First-principles data

Heusler Co2VGa
functional: LAK
lattice constant a: 5.844 Å
lab value: a = 5.779 Å

CsCl-type YCu
functional: rev-vdW-DF2
lattice constant a: 3.454 Å
lab value: a = 3.477 Å (300 K)

La5Ag4Al (P4/mmm, #123)
functional: DFT (r2SCAN)
lattice constant a: 3.793 Å
lattice constant c: 19.28 Å
density: 6.903 g/cm³
mean distance to the nearest neighbour: 3.297 Å
shortest distance between two atoms: 3.295 Å

In2BAs3 (P3m1), Cd substituting for In (site 4 of 4), 1 in 16
functional: DFT (r2SCAN)
lattice constant a: 4.006 Å
lattice constant c: 20.18 Å
mean distance from the doped site to its 4 nearest neighbours: 2.569 Å
change in volume per atom: -0.610 %

PbTaSe2 (P-6m2, #187)
functional: r²SCAN+D3
lattice constant a: 3.444 Å
lattice constant c: 9.354 Å
lab value: a = 3.44, c = 9.35 Å (diffraction)

Y2AgAl8 (Cmmm, #65), zinc-for-aluminum substitution (Zn_Al) (site 2 of 3), 1 in 24
functional: DFT (r2SCAN)
lattice constant a: 6.107 Å
lattice constant b: 6.108 Å
lattice constant c: 11.18 Å
mean distance from the doped site to its 12 nearest neighbours: 3.007 Å
change in volume per atom: -0.215 %

Ca5AuSi2 (Fmmm), Na substituting for Ca (site 2 of 3), 1 in 20
functional: DFT (r2SCAN)
lattice constant a: 10.79 Å
lattice constant b: 10.77 Å
lattice constant c: 14.96 Å
mean distance from the doped site to its 5 nearest neighbours: 3.234 Å
change in volume per atom: -0.287 %

orthopyroxene-type MnGeO3
functional: vdW-DF2
lattice constant a: 5.622 Å
lattice constant b: 19.805 Å
lattice constant c: 9.506 Å
lab value: a = 5.437, b = 19.245, c = 9.228 Å (diffraction, on the paper's own axes)

HgZn5Se2Te4 (P3m1)
functional: hybrid DFT (HSE06)
lattice constant a: 4.282 Å
lattice constant c: 21.15 Å
density: 5.912 g/cm³
mean distance to the nearest neighbour: 2.590 Å

YRuCoB2 (I-4m2, #119)
functional: DFT (r2SCAN)
lattice constant a: 3.739 Å
lattice constant c: 9.406 Å
density: 6.834 g/cm³
mean distance to the nearest neighbour: 2.240 Å
mean distance from Y to its 18 nearest neighbours: 3.043 Å

MnFeAl2 (Fm-3m)
functional: DFT (r2SCAN)
remark: doubtful: the cell may not be fully relaxed
lattice constant a: 5.873 Å

Ga7P4As2Sb (R3m, #160), silicon-for-gallium substitution (Si_Ga) (site 3 of 7), 1 in 21
functional: DFT (r2SCAN)
lattice constant a: 3.975 Å
lattice constant c: 67.89 Å
mean distance from the doped site to its 4 nearest neighbours: 2.437 Å
change in volume per atom: 0.180 %

Ti2InN (P63/mmc), +0.8% biaxial strain in the (10-10) plane
functional: DFT (r2SCAN)
lattice constant a: 3.068 Å
lattice constant c: 14.15 Å
density: 6.425 g/cm³
mean distance to the nearest neighbour: 2.320 Å
shortest distance from Ti to its first shell of neighbours: 2.096 Å
longest distance from Ti to its first shell of neighbours: 2.108 Å
lab value: unstrained Ti2InN (P63/mmc): a = 3.077, c = 14.021 Å (powder, X-ray diffraction), density 6.54 g/cm³ (theoretical density from lattice parameters)

C4H4N2O3 (P-1, #2), at 1.5 GPa
functional: HSE06+D3
lattice constant a: 4.460 Å
lattice constant b: 6.936 Å
lattice constant c: 7.080 Å
density: 1.960 g/cm³
mean distance to the nearest neighbour: 1.120 Å
shortest distance from N to its first shell of neighbours: 1.032 Å
lab value: C4H4N2O3 (P-1): a = 4.62, b = 7.049, c = 7.345 Å (single crystal, 150 K, single-crystal X-ray diffraction, on the paper's own axes)

perovskite KMgF3
functional: MS2
lattice constant a: 3.982 Å
lab value: a = 3.986 Å (cubic perovskite)

SrZrO3 (C2/m, #12)
functional: DFT (PBEsol)
lattice constant a: 11.76 Å
lattice constant b: 3.847 Å
lattice constant c: 6.700 Å